First-principles data

Co2FePd (P3m1)
functional: PET-OMat-S (machine-learned potential)
E_f: 0.1 eV atom⁻¹

orthorhombic BaS3V (110), 5.7 Å slab
functional: PBEsol
nearest-neighbor distance averaged over all atoms: 2.422 Å
height difference between the highest and lowest nuclei in the film: 3.716 Å
separation of the closest pair of atoms: 2.213 Å

CoRh6Pt2 (C2/m)
functional: r2SCAN
average Bader volume of Co: 10.1 Å³
average Bader volume of Rh: 13.9 Å³
average Bader volume of Pt: 15.6 Å³

RaGeO3 (R-3m)
functional: r2SCAN
average volume per atom: 14 Å³/atom

Cu3Ni3Te8 (R-3m)
functional: r2SCAN
E_f: -0.1 eV atom⁻¹

GdRuC2 (Cmcm)
functional: r2SCAN
real dielectric function ε_1(633 nm): 4.1
dielectric loss factor ε″ at 633 nm wavelength: 17

LiNbO3-type O3SnZn (R3c), +2.25% [0001] uniaxial strain
functional: r²SCAN+D3(BJ)-ATM
lowest optical phonon frequency at Γ (imaginary shown as negative): 106.3 cm^-1
mean electronic dielectric constant ε_∞: 4.328
orientationally averaged refractive index in the long-wavelength limit: 2.080

F6HgSi (R-3), constrained to the HgGeF6 lattice
functional: r2SCAN
remark: without LO-TO splitting
ω_max(Γ): 686 cm^-1

Ag6Al3Mg (P21/m)
functional: r2SCAN
Mg-site V_zz: -0.51 ×10²¹ V/m²
EFG asymmetry (Mg): 0.72
magnitude of e²qQ/h at the Mg site: 2.46 MHz
highest Mg NQR frequency: 0.681 MHz

K2OS2Ti (P21/c)
functional: r²SCAN+rVV10
shear elastic modulus: 12.7 GPa
Young's modulus: 33 GPa

AgAu4Ge (Amm2)
functional: r2SCAN
Fermi-level density of states g(E_F) in the presence of SOC: 0.28 per eV per atom

La2Ir3PdGe4 (P-4m2)
functional: r2SCAN
E_f: -0.9 eV atom⁻¹

Al2F9Mo (P-3m1)
functional: r²SCAN+U
magnetization M: 0.0 μB per atom

Cu4Nb5Si4 (I4/m), point defect O_i
functional: r2SCAN
binding energy E_b of one inserted O atom: 1.88 eV
ΔV on adding one O atom: 6.4 Å³
difference in total cell magnetic moment (with minus without one interstitial O atom): 0.00 μ_B

Pd2VTe4 (C2/m)
functional: r2SCAN
average QTAIM charge of Pd: -0.15 e
average QTAIM charge of V: 1.10 e
average QTAIM charge of Te: -0.20 e

B6GaO18ScSr6 (11-20) (R-3), top layer SrO, then Sr
functional: r2SCAN
surface energy: 1.0 J/m²

CH3KO4S (P21/c)
functional: r²SCAN+rVV10
K root mean square displacement (1D RMSD) at 298 K: 0.145 Å
H root mean square displacement (1D RMSD) at 298 K: 0.270 Å
C root mean square displacement (1D RMSD) at 298 K: 0.180 Å
O root mean square displacement (1D RMSD) at 298 K: 0.158 Å
S root mean square displacement (1D RMSD) at 298 K: 0.125 Å

RbLiMgS2 (I-4m2)
functional: r2SCAN
magnetization M: 0.0 μB per atom

Fe3GaGe2Zr3 (P-62m)
functional: r2SCAN
shortest Fe–Ga bond length: 2.50 Å
shortest Fe–Ge bond length: 2.60 Å
shortest Zr–Ge bond length: 2.76 Å

monazite NdO4P
functional: rVV10
a-axis lattice constant: 6.483 Å
unit-cell edge length b: 7.033 Å
cell parameter along the c axis: 8.226 Å
unit-cell angle β: 126.35 deg
experiment: b = 6.95 Å (diffraction, on the paper's own axes)

CdZnSe2 (P-4m2), Ni on Zn's site, in the growth that favours it most
functional: r²SCAN+rVV10 with HSE06 band edges
midgap formation energy: 0.53 eV

Cr3Ge2V3 (Pmm2)
functional: r2SCAN
largest V–ligand distance in the first coordination shell: 2.842 Å

CoO5Te2 (Pbcn)
functional: r²SCAN+U
E_f: -1.2 eV atom⁻¹

H-type La2O7Si2
functional: r2SCAN
static k value: 14